1. monoclinic potassium copper indium selenide K3CuIn4Se8 in P21: HSE06 theoretical energy band gap 2.42 eV
2. triclinic PdSe2Br2Cl4 in P-1, at 4 GPa: rVV10 theoretical energy band gap 1.05 eV
3. AgNbO3 in Cmcm: GW (G0W0@r2SCAN) theoretical energy band gap 2.43 eV [experimental value: AgNbO3 (Pbcm): band gap = 2.8 eV (polycrystal, UV-vis absorption)]
4. monoclinic lanthanum magnesium nickel oxide La2MgNiO6 in C2/m: r2SCAN+U theoretical energy band gap 1.63 eV
5. orthorhombic calcium zirconium oxide Ca2ZrO4 in Pbam: r2SCAN theoretical energy band gap 4.37 eV
6. rhombohedral CdLaPO in R-3m, on the lattice of LaZnPO: mBEEF theoretical energy band gap 1.83 eV
7. CdZnGe2P4 in I-4: r2SCANh theoretical energy band gap 1.88 eV
8. orthorhombic potassium strontium cadmium phosphide K2SrCdP2 in Pmc21: TASK theoretical energy band gap 1.84 eV
9. Na7SbO6 in R3: evGW0@r2SCAN theoretical energy band gap 4.45 eV
10. orthorhombic scandium copper tin sulfide ScCuSnS3 in Cmc21: HSE06 theoretical energy band gap 2.01 eV
11. monoclinic NbPt8Al2 intermetallic in C2/m: r2SCAN theoretical energy band gap 0.00 eV
12. VWRhPt in Pmmm: r2SCAN theoretical energy band gap 0.00 eV
13. CdB2O4 in I4/m, -3.6% uniaxial strain along [001]: GW (G0W0@r2SCAN) theoretical energy band gap 4.88 eV
14. monoclinic Sr2LiSiO4F in P21/m: HSE06 theoretical energy band gap 6.73 eV
15. tetragonal lanthanum cobalt germanide LaCo2Ge2 in I4/mmm: HSE12 theoretical energy band gap 0.00 eV
16. monoclinic ZnMg2Te3O12 in P2/c: HSE06 theoretical energy band gap 3.48 eV
17. orthorhombic rubidium copper hydride RbCuH2 in Fddd: HSE06 theoretical energy band gap 2.49 eV
18. orthorhombic NaYSSe in Cmmm: HSE06 theoretical energy band gap 2.58 eV
19. monoclinic C16H14Br2N2O2 in P21/c: HSE06 theoretical energy band gap 4.47 eV
20. tetragonal perovskite VPbO3: HSE06 theoretical energy band gap 3.18 eV
21. orthorhombic GeS2F12 in Pnnm: r2SCAN+rVV10 theoretical energy band gap 5.91 eV
22. rhombohedral sodium lutetium oxide NaLuO2 in R-3m: HSE06 theoretical energy band gap 5.49 eV
23. orthorhombic lithium zinc chloride LiZnCl3 in Cmc21: HSE06+D3 theoretical energy band gap 5.87 eV
24. tetragonal Bi3O4I in P4/mmm: r2SCAN+rVV10 theoretical energy band gap 1.62 eV